DFT results

- Cl1 Gd1 H2 (R-3m, No. 166): HSE06 calculated energy band gap 2.54 eV
- F6 Fr1 Os1 (R-3m, No. 166), biaxial ε∥ = +2%, (10-10) plane: GGA-PBEsol calculated energy band gap 1.28 eV
- Ag3Ni(PO4)2 (C2/m): r2SCAN+U calculated energy band gap 0.00 eV
- B1 CaSe, under uniaxial strain of +1.5% in the [111] direction, other dimensions fixed: mBJ calculated energy band gap 2.90 eV [observed: unstrained CaSe (NaCl structure, Fm-3m): band gap = 3.85 eV (2 K, indirect, X-Gamma)]
- Hf1 Sc7 (Immm, No. 71): r²SCAN calculated energy band gap 0.00 eV
- Ir1 Rh5 V2 (Amm2, No. 38): r²SCAN calculated energy band gap 0.00 eV
- Cs1 F6 Te1 Tl1 (P3, No. 143): HSE06 calculated energy band gap 5.45 eV
- Co1 Si2 Ta1 Zr1 (I-4m2, No. 119): HSE06 calculated energy band gap 0.00 eV
- Ni1 Si1 (Pmmn, No. 59), applied [001]–[010] shear of +1.12%: LDA calculated energy band gap 0.00 eV [observed: unstrained Ni1 Si1 (Pnma): band gap = 0 eV (a metal, no gap)]
- La1 O6 Pu2 (Immm, No. 71): HSE06 calculated energy band gap 0.14 eV
- Ni3 O8 P2 (P-1, No. 2): r2SCAN+U calculated energy band gap 2.88 eV [observed: Ni3 O8 P2 (P21/c): band gap = 4.74 eV (powder, diffuse reflectance)]
- Pd12AuSn3 (P4/mmm), +1% uniaxial strain along [001]: SOGGA calculated energy band gap 0.00 eV